formula  space group  system  theory  V/N [A^3/atom]  lab value
BaPd2P2  P4/mmm  -  r²SCAN+rVV10  20.6  -
tetragonal Tl2HgSiSe4  #121  -  HSEsol  26.3  -
alpha-ZnC2O4·2H2O  -  -  r²SCAN+rVV10  8.9  volume 9.58 Å³/atom (293 K, diffraction)
rhombohedral Sr3Fe4O12  #160  -  DFT (r2SCAN)  12.2  -
orthorhombic Ba3Sr2Ge3  #69  -  DFT (r2SCAN)  36.0  -
orthorhombic NbWRe2P4  #25  2/2 superlattice  DFT (PBEsol)  14.3  -
tetragonal AlBN2  #115  -  DFT (PBE)  8.2  -
orthorhombic GaAlAsP  #24  -  DFT (PBEsol)  21.5  -
gamma′-TaCo3  -  -  PET-OMAD-S (machine-learned potential)  11.5  volume 12.36 Å³/atom (diffraction)
monoclinic Sb2S3 (antimony sulfide)  #8  -  r²SCAN+rVV10  28.3  Sb2S3 (Pnma): volume 24.25 Å³/atom (diffraction)
cubic AuGa  #198  -  PET-OMAD-S (machine-learned potential)  17.0  AuGa (Pnma): volume 17.14 Å³/atom (diffraction)
tetragonal FeGa2  #139  ISPIN = 1  DFT (r2SCAN)  14.9  -